Task: estimate the HSE06 result for a sheet of MoO3 (+1.6% biaxial strain in its plane).
Answer: theoretical minimum vertical band gap 4.382 eV

Task: estimate the PBEsol result for tetragonal K₂PtBr₄ in P4/mmm, No. 123.
Answer: theoretical minimum vertical band gap 1.434 eV

Q: What does HSE06+D3(BJ) give for GaAl3As4 in P-43m (on the lattice of InAl3As4)?
A: The theoretical minimum vertical band gap is 1.848 eV.
Experiment gives unstrained Ga0.25Al0.75As (alloy, F-43m) a smallest direct gap of 2.42 eV (300 K, Schottky barrier photoresponse).

Q: What does HSE06 give for tetragonal ordered Rb₀.₅K₀.₅PbCl₃ in P4/mmm, No. 123?
A: The theoretical minimum vertical band gap is 2.344 eV.

Task: estimate the PBE0 result for cubic BP (-1.2% uniaxial strain along [111]).
Answer: theoretical minimum vertical band gap 4.951 eV
Experiment gives BP (F-43m) a smallest direct gap of 4.25 eV (film, photo- and electroreflectance).

Task: estimate the HSE06 result for tetragonal RbCuPb₂Cl₆ in P4/mmm, No. 123.
Answer: theoretical minimum vertical band gap 2.652 eV

Task: estimate the PBE0@PBE result for rocksalt KF (+3% biaxial strain in the (001) plane).
Answer: theoretical minimum vertical band gap 8.870 eV
In the lab, unstrained KF (Fm-3m) shows a band gap of 10.8 eV.

Q: What does GW (G0W0@PBEsol) give for tetragonal ordered Ga₀.₅Al₀.₅N in P4/mmm, No. 123?
A: The theoretical minimum vertical band gap is 3.570 eV.

Task: estimate the PBEsol result for trigonal ordered Ga₀.₅Al₀.₅P₀.₅As₀.₅ in P3m1, No. 156 (+1% biaxial strain in the (0001) plane, other dimensions held).
Answer: theoretical minimum vertical band gap 1.032 eV

Task: estimate the GW (G0W0@PBE) result for trigonal GaAl₂N₃ in P3m1, No. 156.
Answer: theoretical minimum vertical band gap 4.404 eV
Experimentally, GaAl2N3 (alloy, P63mc) has a band gap of 4.87 eV (film, optical transmittance and reflectance).

Q: What does LDA give for NaCl-type SrS?
A: The theoretical minimum vertical band gap is 2.603 eV.
When it is measured, the smallest direct gap is 4.83 eV (NaCl type, single crystal, 2 K, direct gap at X point).

Task: estimate the SCAN result for the baddeleyite-type TaNO (0 0 1) surface (10.1 Å film).
Answer: theoretical minimum vertical band gap 2.112 eV
Experiment gives bulk TaNO (P21/c) a smallest direct gap of 2.67 eV (powder, optical).

Q: What does HSE06 give for tetragonal ordered AlP₀.₅Sb₀.₅ in P4̄m2, No. 115 (-0.75% uniaxial strain along [001])?
A: The theoretical minimum vertical band gap is 1.221 eV.

Task: estimate the GFN1-xTB (tight binding) result for orthorhombic ordered Ge₀.₂₅Si₀.₇₅ in Fmm2, No. 42 (+2% uniaxial strain along [100]) (remark: doubtful: the gap is so narrow that the bands may be crossed or inverted).
Answer: theoretical minimum vertical band gap 0.085 eV

Task: estimate the r2SCAN result for rhombohedral YTlSe₂ in R3̄m, No. 166.
Answer: theoretical minimum vertical band gap 2.447 eV

Task: estimate the mBJ result for rhombohedral Cd₂PI in R3m, No. 160 (-1.5% biaxial strain in the (0001) plane).
Answer: theoretical minimum vertical band gap 0.880 eV

Task: estimate the LDA result for cubic PbTiO3 in Pm-3m (started as Pm-3m).
Answer: theoretical minimum vertical band gap 1.600 eV

Q: What does GW (G0W0@LDA) give for antifluorite Rb₂Se (+1.5% biaxial strain in the (001) plane)?
A: The theoretical minimum vertical band gap is 3.353 eV.

Task: estimate the PBEsol result for tetragonal Na₂Mg₂CS in P4mm, No. 99 (-0.75% biaxial strain in the (001) plane).
Answer: theoretical minimum vertical band gap 0.887 eV

Task: estimate the GW (G0W0@PBE) result for zinc-blende InP in F-43m.
Answer: theoretical minimum vertical band gap 1.288 eV
When it is measured, the band gap is 1.3 eV (sphalerite).

Task: estimate the PBE0@PBE result for zincblende ZnS in F4̄3m, No. 216.
Answer: theoretical minimum vertical band gap 4.173 eV
In experiments on it, the band gap is 3.6 eV (sphalerite, at Γ).

Q: What does SCAN give for NaNGeO in R3m?
A: The theoretical minimum vertical band gap is 0.808 eV.

Q: What does PBE0@PBE give for rhombohedral ordered In₀.₅Ga₀.₅S₀.₅Se₀.₅ in R3m, No. 160?
A: The theoretical minimum vertical band gap is 2.159 eV.

Q: What does PBE give for rock-salt MgS in Fm-3m (at 15 GPa)?
A: The theoretical minimum vertical band gap is 4.875 eV.

Task: estimate the HSEsol result for hexagonal CdSe in P6₃/mmc, No. 194.
Answer: theoretical minimum vertical band gap 0.706 eV
Experimentally, CdSe (hexagonal, P63mc) has a band gap of 1.74 eV.

Task: estimate the HSE06@PBE result for KYS2 in R-3m (at 2 GPa).
Answer: theoretical minimum vertical band gap 4.021 eV

Q: What does HSE06@PBE give for Zr2N2S in P-3m1 (+3% biaxial strain in the (0001) plane, other dimensions held)?
A: The theoretical minimum vertical band gap is 2.612 eV.

Q: What does PBEsol give for O3-NaScO₂ in R3̄m, No. 166 (+2% biaxial strain in the (0001) plane)?
A: The theoretical minimum vertical band gap is 4.624 eV.

Task: estimate the HSE06@PBE result for a sheet of gamma-InSe in R3m (2 layers).
Answer: theoretical minimum vertical band gap 1.678 eV
Measurements on bulk InSe (rhombohedral, R3m) find a smallest direct gap of 1.35 eV.

Task: estimate the HSE06 result for ferroelectric LiNbO3 in R3c (+1.5% biaxial strain in the (0001) plane).
Answer: theoretical minimum vertical band gap 4.896 eV
Experiment gives unstrained LiNbO3 (R3c) a smallest direct gap of 4.3 eV (single crystal, 298 K, direct transition).

Q: What does HSE06 give for monoclinic Ba₃Al₂TiO₈ in Cm, No. 8?
A: The theoretical minimum vertical band gap is 3.922 eV.

Task: estimate the GW (G0W0@PBE) result for half-Heusler ZrCoSb in F-43m.
Answer: theoretical minimum vertical band gap 2.006 eV